DFT results

Q: What does r2SCAN give for Sb<sub>Mg</sub> in MgCoF<sub>5</sub> (C2/c, no. 15) (1/8 substitution) (remark: not the ground state)?
A: The lattice constant a is 8.468 Å, the lattice constant b is 6.188 Å, the lattice constant c is 7.312 Å, the mean distance from the doped site to its 5 nearest neighbours is 2.141 Å and the change in volume per atom is 2.752 %.

Q: What does r2SCAN give for SrCaPd<sub>2</sub>Al<sub>4</sub>Si<sub>2</sub> (C2, no. 5)?
A: The lattice constant a is 5.910 Å, the lattice constant b is 11.00 Å, the lattice constant c is 5.876 Å, the density is 4.394 g/cm³, the mean distance to the nearest neighbour is 2.645 Å and the β of the conventional cell is 92.90 °.

Q: What does HSE06 give for Rb<sub>2</sub>Ga<sub>2</sub>SiGe (P-6m2, no. 187) ((0001)-plane biaxial strain: +1%)?
A: The lattice constant a is 4.264 Å, the lattice constant c is 11.61 Å, the density is 3.733 g/cm³, the mean distance to the nearest neighbour is 2.908 Å, the shortest distance from Ge to its first shell of neighbours is 2.462 Å and the longest distance from Ge to its first shell of neighbours is 2.462 Å.

Q: What does PBE give for titanium tin carbide MAX phase?
A: The lattice constant a is 3.174 Å and the lattice constant c is 13.806 Å.
As measured, it has a = 3.163, c = 13.675 Å.

Q: What does r2SCAN+D3(BJ) give for BiSbSTeSe (Cm, no. 8) ((100)-plane biaxial strain: -1%)?
A: The lattice constant a is 20.23 Å, the lattice constant b is 4.075 Å, the lattice constant c is 7.099 Å, the density is 6.490 g/cm³, the mean distance to the nearest neighbour is 2.801 Å and the shortest distance from Se to its first shell of neighbours is 2.686 Å.

Q: What does r2SCAN give for La<sub>3</sub>Au<sub>2</sub>Si<sub>4</sub> (C2/m, no. 12)?
A: The lattice constant a is 11.42 Å, the lattice constant b is 4.287 Å, the lattice constant c is 8.515 Å, the density is 7.447 g/cm³, the mean distance to the nearest neighbour is 2.699 Å and the β of the conventional cell is 98.97 °.

Q: What does BEEF-vdW give for beta-MgMoO4 (C2/m)?
A: The lattice constant a is 10.447 Å, the lattice constant b is 9.466 Å, the lattice constant c is 7.123 Å and the cell angle β is 106.23 degrees.

Q: What does r2SCAN give for Cr<sub>Mn</sub> in a sheet of VMn<sub>3</sub>Te<sub>8</sub> (1/9 substitution)?
A: The lattice constant a is 7.610 Å, the height between the outermost atoms is 3.253 Å, the mean distance from the doped site to its 6 nearest neighbours is 2.727 Å and the change in area per atom is -0.305 %.

Q: What does r2SCAN give for CaNbSi<sub>2</sub>O<sub>7</sub> (C2, no. 5)?
A: The lattice constant a is 6.797 Å, the lattice constant b is 8.610 Å and the lattice constant c is 4.631 Å.

Task: estimate the PBEsol result for K<sub>2</sub>MnSe<sub>2</sub> (Ibam, no. 72) (remark: not the ground state).
Answer: lattice constant a 7.001 Å, lattice constant b 13.11 Å and lattice constant c 6.426 Å
As measured, it has a = 7.166, b = 13.193, c = 6.44 Å (diffraction, on the paper's own axes).

Q: What does r2SCAN give for LaRu<sub>2</sub>SiAs (I4mm, no. 107)?
A: The lattice constant a is 4.221 Å, the lattice constant c is 10.22 Å, the density is 8.102 g/cm³ and the mean distance to the nearest neighbour is 2.563 Å.

Q: What does vdW-DF-cx give for lithium borohydride (Pnma, no. 62)?
A: The lattice constant a is 7.167 Å, the lattice constant b is 4.375 Å and the lattice constant c is 6.606 Å.

Task: estimate the HSE06+D3 result for ferroelectric sodium nitrite.
Answer: lattice constant a 3.470 Å, lattice constant b 5.364 Å and lattice constant c 5.493 Å
In the lab, it shows a = 3.518, b = 5.382, c = 5.535 Å (120 K, on the paper's own axes).

Q: What does r2SCAN+rVV10 give for Se<sub>Br</sub> in WOBr<sub>2</sub>I<sub>2</sub> (C2/m, no. 12) (1/10 substitution)?
A: The lattice constant a is 13.28 Å, the lattice constant b is 3.754 Å, the lattice constant c is 9.151 Å, the mean distance from the doped site to its nearest neighbour is 2.276 Å and the change in volume per atom is 0.354 %.

Task: estimate the HSE06+D3 result for C28H16N2 (C2/c) (at 6 GPa).
Answer: lattice constant a 10.01 Å, lattice constant b 23.32 Å, lattice constant c 6.529 Å, density 1.692 g/cm³, mean distance to the nearest neighbour 1.155 Å and shortest distance from C to its first shell of neighbours 1.072 Å
Experiment gives C28H16N2 (C2/c) a = 11.053, b = 23.965, c = 7.263 Å (190 K, on the paper's own axes).

Task: estimate the r2SCAN result for SnSi<sub>6</sub>C<sub>2</sub>Ge<sub>5</sub> (R3m, no. 160) (P = 1.5 GPa).
Answer: lattice constant a 3.743 Å, lattice constant c 64.47 Å, density 4.295 g/cm³, mean distance to the nearest neighbour 2.192 Å, shortest distance from Si to its first shell of neighbours 1.881 Å and longest distance from Si to its first shell of neighbours 2.376 Å

Task: estimate the r2SCAN result for MgZn<sub>2</sub>S<sub>3</sub> (P3m1, no. 156) (P = 1 GPa).
Answer: lattice constant a 3.850 Å, lattice constant c 9.462 Å, density 3.434 g/cm³, mean distance to the nearest neighbour 2.339 Å, shortest distance from Mg to its first shell of neighbours 2.389 Å and longest distance from Mg to its first shell of neighbours 2.436 Å

Q: What does r2SCANh give for cesium hexafluorohafnate (P-3m1, no. 164)?
A: The lattice constant a is 6.377 Å and the lattice constant c is 4.980 Å.
Measurements on it find a = 6.39, c = 5 Å (diffraction).

Q: What does r2SCAN give for Sb<sub>Zn</sub> in Hg<sub>2</sub>Zn<sub>2</sub>SeTe<sub>3</sub> (P-4m2, no. 115) (1/8 substitution)?
A: The lattice constant a is 4.480 Å, the lattice constant c is 12.36 Å, the mean distance from the doped site to its 4 nearest neighbours is 2.889 Å and the change in volume per atom is 2.493 %.

Q: What does r2SCAN give for TiPt<sub>8</sub> (I4/mmm, no. 139)?
A: The lattice constant a is 8.358 Å, the lattice constant c is 3.916 Å, the density is 19.53 g/cm³ and the mean distance to the nearest neighbour is 2.729 Å.
Experimentally, TiPt8 (I4/mmm) has a = 8.312, c = 3.897 Å (diffraction).

Task: estimate the r2SCAN result for Heusler Ni<sub>2</sub>ZrAl.
Answer: lattice constant a 6.089 Å
In the lab, Ni2ZrAl (Fm-3m) shows a = 6.12 Å.

Task: estimate the AM05 result for K<sub>2</sub>Au<sub>2</sub>SnS<sub>4</sub> (P-1, no. 2).
Answer: lattice constant a 7.409 Å, lattice constant b 8.400 Å, lattice constant c 9.333 Å, cell angle α 71.50 degrees, cell angle β 82.43 degrees and cell angle γ 68.28 degrees

Q: What does HSE06 give for ReGe<sub>5</sub>N<sub>6</sub>O<sub>3</sub> (P1, no. 1) (dopants on nearby sites)?
A: The lattice constant a is 7.512 Å, the lattice constant b is 7.583 Å, the lattice constant c is 7.912 Å and the shortest distance between the two Re atoms is 2.566 Å.

Q: What does r2SCAN give for Ti substituting for Zr in Hf2ZrIrAu2Al3 (Amm2) (1 in 4)?
A: The lattice constant a is 4.104 Å, the lattice constant b is 11.62 Å, the lattice constant c is 6.695 Å, the mean distance from the doped site to its 11 nearest neighbours is 2.982 Å and the change in volume per atom is -0.759 %.